Formula, Space group, measured, Theory, Result
D022 VNi₃, -, -, r²SCAN, plasma energy ħω_p 3.9 eV; rms Fermi velocity 0.34 ×10⁶ m/s; electron–phonon coupling-weighted log-average phonon energy ħω_log 25 meV; λ-weighted rms phonon frequency √⟨ω²⟩ 27 meV; λ⟨ω²⟩ 140 meV²; energy below which phonons contribute 50% of the EPC constant λ 26 meV
orthorhombic TbNiC₂, Amm2, -, r²SCAN, "plasma energy ħω_p along a 4.5 eV; ħω_p,b 2.5 eV; plasma frequency ω_p along c 1.9 eV"
trigonal ScZr₃Sn₂C₂, P3m1, -, PBEsol+SOC, plasma energy ħω_p along a 4.5 eV; plasma frequency ω_p along c 2.7 eV
orthorhombic HfTi₂N, Cmmm, -, PBEsol+SOC, plasma energy ħω_p 3.5 eV; rms Fermi velocity 0.43 ×10⁶ m/s; N(E_F) for both spins 0.37 per eV per atom; electron–phonon mass-enhancement parameter λ 0.20; electron-phonon coupling parameter for transport 0.24; λ_tr-weighted median phonon energy 26 meV
MnP-type palladium monogermanide, -, -, r²SCAN, plasma energy ħω_p 5.2 eV; rms Fermi velocity 0.80 ×10⁶ m/s; electron–phonon coupling-weighted log-average phonon energy ħω_log 13 meV; λ-weighted rms phonon frequency √⟨ω²⟩ 15 meV; λ⟨ω²⟩ 75 meV²; energy below which phonons contribute 50% of the EPC constant λ 13 meV
hexagonal Ho₃Rh₉Sn₃Si₂, P-62m, -, r²SCAN, plasma energy ħω_p 2.4 eV; rms Fermi velocity 0.45 ×10⁶ m/s; electron–phonon coupling-weighted log-average phonon energy ħω_log 11 meV; λ-weighted rms phonon frequency √⟨ω²⟩ 16 meV; λ⟨ω²⟩ 51 meV²; energy below which phonons contribute 50% of the EPC constant λ 9.9 meV
orthorhombic SrCuSn₂, Cmcm, -, PBEsol+SOC, plasma energy ħω_p 4.4 eV; rms Fermi velocity 0.72 ×10⁶ m/s; N(E_F) for both spins 0.35 per eV per atom; electron–phonon mass-enhancement parameter λ 0.52; electron-phonon coupling parameter for transport 0.54; λ_tr-weighted median phonon energy 7.0 meV
orthorhombic Rh₂GeAs, Pmc2₁, -, r²SCAN, "plasma energy ħω_p along a 4.7 eV; ħω_p,b 3.1 eV; plasma frequency ω_p along c 2.7 eV"
Sn4P3, R-3m, -, r²SCAN, plasma energy ħω_p along a 5.2 eV; plasma frequency ω_p along c 3.6 eV
tetragonal dipalladium silicide, I4/mmm, Pd2Si (P-62m): plasma energy 2.8 eV (Drude fit to optical constants), r²SCAN, plasma energy ħω_p 7.1 eV; rms Fermi velocity 0.96 ×10⁶ m/s; N(E_F) for both spins 0.32 per eV per atom; electron–phonon mass-enhancement parameter λ 0.27; electron-phonon coupling parameter for transport 0.30; λ_tr-weighted median phonon energy 13 meV
orthorhombic Sc₂SiS, Cmcm, -, r²SCAN, "plasma energy ħω_p along a 2.8 eV; ħω_p,b 2.7 eV; plasma frequency ω_p along c 3.5 eV"
tetragonal SrPd₂Si₂, I4/mmm, -, r²SCAN, plasma energy ħω_p 5.4 eV; rms Fermi velocity 0.62 ×10⁶ m/s; N(E_F) for both spins 0.54 per eV per atom; electron–phonon mass-enhancement parameter λ 0.57; electron-phonon coupling parameter for transport 0.61; λ_tr-weighted median phonon energy 12 meV
Rh2ZnIn, P4/mmm, -, r²SCAN, plasma energy ħω_p 5.4 eV; rms Fermi velocity 0.73 ×10⁶ m/s; N(E_F) for both spins 0.32 per eV per atom; electron–phonon mass-enhancement parameter λ 0.09; electron-phonon coupling parameter for transport 0.10; λ_tr-weighted median phonon energy 16 meV
hcp Ni, P63/mmc, -, GGA-PBEsol, plasma frequency of the majority-spin carriers 5.0 eV; majority-spin DOS at E_F 0.17 per eV per atom; electron-phonon coupling strength in the majority-spin channel 0.063; λ_tr (majority spin) 0.063; spin-resolved plasma frequency (minority channel) 4.3 eV; density of states at the Fermi energy in the minority spin channel 1.99 per eV per atom
monoclinic Cr₂TiS₄, C2/m, -, GGA-PBEsol, plasma frequency of the majority-spin carriers 1.7 eV; majority-spin DOS at E_F 0.27 per eV per atom; electron-phonon coupling strength in the majority-spin channel 0.39; λ_tr (majority spin) 0.42; spin-resolved plasma frequency (minority channel) 1.4 eV; density of states at the Fermi energy in the minority spin channel 0.17 per eV per atom
C49 hafnium digermanide, -, -, r²SCAN, plasma energy ħω_p 3.9 eV; rms Fermi velocity 0.63 ×10⁶ m/s; electron–phonon coupling-weighted log-average phonon energy ħω_log 16 meV; λ-weighted rms phonon frequency √⟨ω²⟩ 19 meV; λ⟨ω²⟩ 120 meV²; energy below which phonons contribute 50% of the EPC constant λ 16 meV